| Formula | Symmetry | Case | measured | Functional | Remark | Result |
|---|---|---|---|---|---|---|
| Zn2PH | P-6m2 | at 6 GPa | - | AM05 | - | density of states within about 0.2 eV of the Fermi level 0.062 states/eV per atom |
| L12 ScAl3 | Pm-3m | -4.5% biaxial strain in the (110) plane | - | DFT (PBEsol) | - | density of states within about 0.2 eV of the Fermi level 0.326 states/eV per atom; mean Fermi velocity 6.772 10⁵ m/s; Drude plasma energy (mean over directions) 5.771 eV; resistivity times mean free path, ρλ (mean over directions) 12.66 10⁻¹⁶ Ω m²; energy relative to the unstrained cell 49.65 meV/atom; mean in-plane stress, positive in tension -11.25 GPa |
| Hf2TiSi3 | P-3m1, trigonal | - | - | r2SCAN meta-GGA | doubtful | density of states within about 0.2 eV of the Fermi level 0.204 states/eV per atom |
| IrPdSi2 | P4/mmm | - | - | DFT-LDA | - | density of states within about 0.2 eV of the Fermi level 0.638 states/eV per atom; mean Fermi velocity 5.027 10⁵ m/s |
| TaNbC | P3m1, trigonal | at the lattice parameters of TaNbN | - | DFT (PBEsol) | - | density of states within about 0.2 eV of the Fermi level 0.354 states/eV per atom; mean Fermi velocity 3.491 10⁵ m/s; Drude plasma energy (mean over directions) 3.230 eV; Drude plasma energy (in the basal plane) 3.199 eV; Drude plasma energy (along c) 3.292 eV; resistivity times mean free path, ρλ (mean over directions) 21.70 10⁻¹⁶ Ω m² |
| TiNb3 | P4/mmm, tetragonal | at the lattice parameters of TiW3 | - | DFT-LDA | - | density of states within about 0.2 eV of the Fermi level 1.531 states/eV per atom; mean Fermi velocity 4.315 10⁵ m/s |
| WTiO4 | P-4m2, tetragonal | - | - | DFT (PBEsol) | - | density of states within about 0.2 eV of the Fermi level 1.071 states/eV per atom; spin polarisation near the Fermi level 32.21 %; largest spin moment on one atom 0.395 μB |
| TiAu2In | Fm-3m, cubic | - | - | rev-vdW-DF2 | - | density of states within about 0.2 eV of the Fermi level 0.549 states/eV per atom; mean Fermi velocity 4.064 10⁵ m/s |
| NaZnSb | P4/nmm, tetragonal | - | - | DFT (PBEsol) | - | density of states within about 0.2 eV of the Fermi level 0.108 states/eV per atom |
| Pt2Si3 | P-3m1, trigonal | - | - | DFT-LDA | - | density of states within about 0.2 eV of the Fermi level 0.429 states/eV per atom |
| CsCl-type RhIn | - | - | - | DFT (PBE) | - | density of states within about 0.2 eV of the Fermi level 0.589 states/eV per atom; mean Fermi velocity 3.942 10⁵ m/s; Drude plasma energy (mean over directions) 4.820 eV; resistivity times mean free path, ρλ (mean over directions) 12.19 10⁻¹⁶ Ω m² |
| TaMoCO | P3m1 | - | - | r2SCAN meta-GGA | - | density of states within about 0.2 eV of the Fermi level 0.503 states/eV per atom; mean Fermi velocity 3.836 10⁵ m/s |
| B1 HfC | - | +3% axial strain in the [001] direction | - | DFT (PBE) | - | density of states within about 0.2 eV of the Fermi level 0.143 states/eV per atom; Drude plasma energy (mean over directions) 3.534 eV; Drude plasma energy (in the basal plane) 3.520 eV; Drude plasma energy (along c) 3.560 eV; resistivity times mean free path, ρλ (mean over directions) 27.87 10⁻¹⁶ Ω m²; resistivity times mean free path, ρλ (in the basal plane) 28.48 10⁻¹⁶ Ω m² |
| C15 HfZn2 | - | biaxially strained by +1.6% in the (001) plane, cell otherwise fixed | - | DFT-LDA | - | density of states within about 0.2 eV of the Fermi level 1.119 states/eV per atom; energy relative to the unstrained cell 8.496 meV/atom; mean in-plane stress, positive in tension 5.315 GPa |
| PdNiGeSi | Pmm2, orthorhombic | at a pressure of 4.5 GPa | - | optB86b-vdW | - | density of states within about 0.2 eV of the Fermi level 0.301 states/eV per atom; mean Fermi velocity 6.251 10⁵ m/s |
| MoSi2-type Ti2Pd | I4/mmm, tetragonal | - | - | vdW-DF-cx | - | density of states within about 0.2 eV of the Fermi level 0.616 states/eV per atom; mean Fermi velocity 4.237 10⁵ m/s |
| SnSeTe | - | sheet, two layers, parallel, Te over Se | - | r²SCAN+D3(BJ) | - | density of states within about 0.2 eV of the Fermi level 0.314 states/eV per atom |
| 3R-CaSi2 | R-3m | +2.4% uniaxial strain along [11-20], other dimensions held | - | DFT (PBEsol) | - | density of states within about 0.2 eV of the Fermi level 0.248 states/eV per atom; mean Fermi velocity 4.193 10⁵ m/s; Drude plasma energy (mean over directions) 2.478 eV; resistivity times mean free path, ρλ (mean over directions) 39.11 10⁻¹⁶ Ω m²; energy relative to the unstrained cell 4.830 meV/atom; uniaxial stress, positive in tension 2.928 GPa |
| rock salt ScSb | - | - | - | DFT (PBEsol) | - | density of states within about 0.2 eV of the Fermi level 0.183 states/eV per atom; mean Fermi velocity 7.003 10⁵ m/s; Drude plasma energy (mean over directions) 3.052 eV; resistivity times mean free path, ρλ (mean over directions) 37.29 10⁻¹⁶ Ω m² |
| NbRhCo2 | P4/mmm, tetragonal | - | - | DFT (PBEsol) | - | density of states within about 0.2 eV of the Fermi level 0.859 states/eV per atom; mean Fermi velocity 3.153 10⁵ m/s |
| AlB2-type YB2 | - | at a pressure of 3 GPa | - | r2SCAN meta-GGA | - | density of states within about 0.2 eV of the Fermi level 0.285 states/eV per atom; mean Fermi velocity 6.514 10⁵ m/s; Drude plasma energy (mean over directions) 5.259 eV; Drude plasma energy (in the basal plane) 5.462 eV; Drude plasma energy (along c) 4.827 eV; resistivity times mean free path, ρλ (mean over directions) 12.04 10⁻¹⁶ Ω m² |
| VNb2N3 | P-6m2, hexagonal | - | - | r2SCAN meta-GGA | - | density of states within about 0.2 eV of the Fermi level 0.106 states/eV per atom |
| rock salt TiN | Fm-3m, cubic | - | - | WC | - | density of states within about 0.2 eV of the Fermi level 0.406 states/eV per atom; mean Fermi velocity 7.268 10⁵ m/s |
| Ti | Fm-3m, cubic | - | Ti (P63/mmc): plasma energy 2.52 eV (Drude fit by eye to infrared optical constants) | DFT-LDA | - | density of states within about 0.2 eV of the Fermi level 1.667 states/eV per atom; mean Fermi velocity 3.587 10⁵ m/s; Drude plasma energy (mean over directions) 6.115 eV; resistivity times mean free path, ρλ (mean over directions) 5.138 10⁻¹⁶ Ω m² |
| VB2 | P6/mmm, hexagonal | at the lattice parameters of TaB2 | - | DFT (PBE) | - | density of states within about 0.2 eV of the Fermi level 0.628 states/eV per atom; mean Fermi velocity 3.657 10⁵ m/s |
| body-centered cubic K | - | at a pressure of 6 GPa | - | DFT-LDA | - | density of states within about 0.2 eV of the Fermi level 0.743 states/eV per atom; mean Fermi velocity 6.795 10⁵ m/s |
| tetragonal CsO2 | - | (110) in-plane biaxial strain of +3% | - | DFT (PBE) | - | density of states within about 0.2 eV of the Fermi level 2.266 states/eV per atom; mean Fermi velocity 0.826 10⁵ m/s |
| L10 TiAl | - | (001) in-plane biaxial strain of +3% | - | revPBE | - | density of states within about 0.2 eV of the Fermi level 0.968 states/eV per atom; mean Fermi velocity 3.538 10⁵ m/s; energy relative to the unstrained cell 14.81 meV/atom; mean in-plane stress, positive in tension 4.183 GPa |
| BeSnS2 | P-4m2 | on the lattice of BeZnS2 | - | r2SCAN meta-GGA | - | density of states within about 0.2 eV of the Fermi level 0.271 states/eV per atom; mean Fermi velocity 5.600 10⁵ m/s |
| Ti2CN | P4/mmm | - | - | LDA (VWN) | - | density of states within about 0.2 eV of the Fermi level 0.309 states/eV per atom; mean Fermi velocity 6.054 10⁵ m/s |
| ordered TaGe0.5Si1.5 | P4mm, tetragonal | at the lattice parameters of W2GeSi3 | - | DFT (PBE) | - | density of states within about 0.2 eV of the Fermi level 0.265 states/eV per atom |
| ordered Ta0.5Nb0.5Mo | Fm-3m, cubic | - | - | DFT (PBEsol) | - | density of states within about 0.2 eV of the Fermi level 0.583 states/eV per atom; mean Fermi velocity 8.119 10⁵ m/s; shear modulus (Hill average) 91.09 GPa; Young's modulus (Hill average) 242.7 GPa; elastic constant C11 409.1 GPa; elastic constant C12 156.5 GPa |